DFT-r2SCAN predicts that SrAs₂S₄ (P1, triclinic) has a bulk modulus B of 22 GPa. r2SCAN+rVV10 predicts that cesium lutetium zinc telluride (CsLuZnTe₃) (Cmcm, orthorhombic) has a bulk modulus B of 24 GPa. DFT-r2SCAN gives the Sc-Zr-Ni-Zn compound ScZrNiZn (F4̄3m, cubic) a bulk modulus B of 112 GPa. DFT-r2SCAN gives La₂MnZnAs₂O₂ (P4̄m2, tetragonal) a bulk modulus B of 75 GPa. SevenNet-0 (machine-learned potential) gives scandium tantalum vanadium oxide (Sc₆TaVO₂) (Fm3̄m, cubic) a bulk modulus B of 197 GPa. B3LYP predicts that zinc-blende AlAs (F-43m) has a bulk modulus B of 69 GPa. Experimentally, it has a bulk modulus of 77 GPa (zincblende). DFT-r2SCAN gives scandium zinc selenide (Sc₂ZnSe) (Cmcm, orthorhombic) a bulk modulus B of 84 GPa. DFT-PBEsol predicts that ScIn2AlN4 (C2/m) has a bulk modulus B of 200 GPa. DFT-r2SCAN gives Sc4ZrN5 (I4/m) a bulk modulus B of 225 GPa. DFT-r2SCAN predicts that the Ti-Pt-Au compound Ti₅Pt₄Au (P4/mmm, tetragonal) has a bulk modulus B of 199 GPa. DFT-r2SCAN gives Pr2Pd2In (P4/mbm) a bulk modulus B of 81 GPa. LAK gives chalcopyrite ZnSnP₂ a bulk modulus B of 70 GPa. As measured, it has a bulk modulus of 69.4 GPa (chalcopyrite, 298 K). DFT-r2SCAN predicts that zirconium niobium carbide (ZrNb₂C₂) (R3̄m, rhombohedral) has a bulk modulus B of 227 GPa. MACE-MPA-0 (machine-learned potential) predicts that thallium gold iodide (TlAuI₆) (C2/m, monoclinic) has a bulk modulus B of 7 GPa. DFT-r2SCAN gives the Au-Al-Bi compound Au₂AlBi (R3̄m, rhombohedral) a bulk modulus B of 93 GPa. DFT-r2SCAN predicts that cobalt nickel silicide (CoNiSi₄) (R3̄m, rhombohedral) has a bulk modulus B of 188 GPa. DFT-r2SCAN gives the Hf-Nb-Pd-In compound HfNb₃PdIn (P1, triclinic) a bulk modulus B of 148 GPa. DFT-r2SCAN predicts that CaCu2Ga3 (P6/mmm) has a bulk modulus B of 87 GPa. MACE-MPA-0 (machine-learned potential) predicts that the Rh-Cu-Al compound Rh₄CuAl₃ (Pmmm, orthorhombic) has a bulk modulus B of 193 GPa. MACE-MPA-0 (machine-learned potential) predicts that zirconium nitride (Zr₄N) (Cmce, orthorhombic) has a bulk modulus B of 114 GPa. SevenNet-l3i5 (machine-learned potential) gives Rb3NbO4 (I-42m) a bulk modulus B of 30 GPa. r2SCAN+U predicts that ZnFe(PO₄)₂ (P2₁/m, monoclinic) has a bulk modulus B of 53 GPa. PET-OMAD-S (machine-learned potential) predicts that SrMg2Bi2 (P-3m1) has a bulk modulus B of 38 GPa. DFT-r2SCAN gives ordered Zr₀.₅Ti₀.₅O₂ (P2/c, monoclinic) a bulk modulus B of 202 GPa. Measurements on Zr0.5Ti0.5O2 (columbite-type (alpha-PbO2), disordered cations, Pbcn) find a bulk modulus of 144 GPa (ceramic, 300 K, high-pressure x-ray diffraction). DFT-r2SCAN predicts that strontium copper chromium sulfide (SrCuCrS₃) (P2₁/m, monoclinic) has a bulk modulus B of 67 GPa. DFT-r2SCAN gives chalcopyrite CaGeN₂ a bulk modulus B of 126 GPa. DFT-r2SCAN gives the Au-Zn-Al compound Au₆ZnAl (I4/mmm, tetragonal) a bulk modulus B of 146 GPa. DFT-r2SCAN predicts that GaSnO₂F (P4mm, tetragonal) has a bulk modulus B of 61 GPa. DFT-r2SCAN gives the Mn-Sn compound Mn₂Sn (P6₃/mmc, hexagonal) a bulk modulus B of 69 GPa. DFT-r2SCAN predicts that calcium scandium hafnium sulfide (CaSc₂HfS₆) (R3, rhombohedral) has a bulk modulus B of 79 GPa. DFT-PBEsol predicts that delafossite YCuO2 (R-3m) (remark: doubtful: it relaxed to a cell whose proportions differ from the given one's by over 8%) has a bulk modulus B of 127 GPa. DFT-r2SCAN gives the Sc-Cu-Ag compound ScCuAg₂ (I4̄m2, tetragonal) a bulk modulus B of 105 GPa.